First-principles data

We ran r2SCAN on Nb4CrS8 (No. 194) and found that its ΔVZP/V_static is 0.55 % of volume, its V(300 K) is 18.19 Å³ per atom, its density ρ at T = 300 K is 4.78 g cm⁻³, its bulk modulus without zero-point or thermal effects is 79 GPa, its bulk modulus of elasticity at 0 K is 77 GPa and its bulk modulus of elasticity at 300 K is 75 GPa.

When L12 Pd3Fe is calculated with r2SCAN, the ΔVZP/V_static is 0.42 % of volume, the V(300 K) is 14.57 Å³ per atom, the density ρ at T = 300 K is 10.69 g cm⁻³, the bulk modulus without zero-point or thermal effects is 186 GPa, the bulk modulus of elasticity at 0 K is 183 GPa and the bulk modulus of elasticity at 300 K is 176 GPa. Measurements on it find a bulk modulus of 188 GPa (atomically ordered cubic (Cu3Au type), single crystal, high-pressure single-crystal neutron diffraction).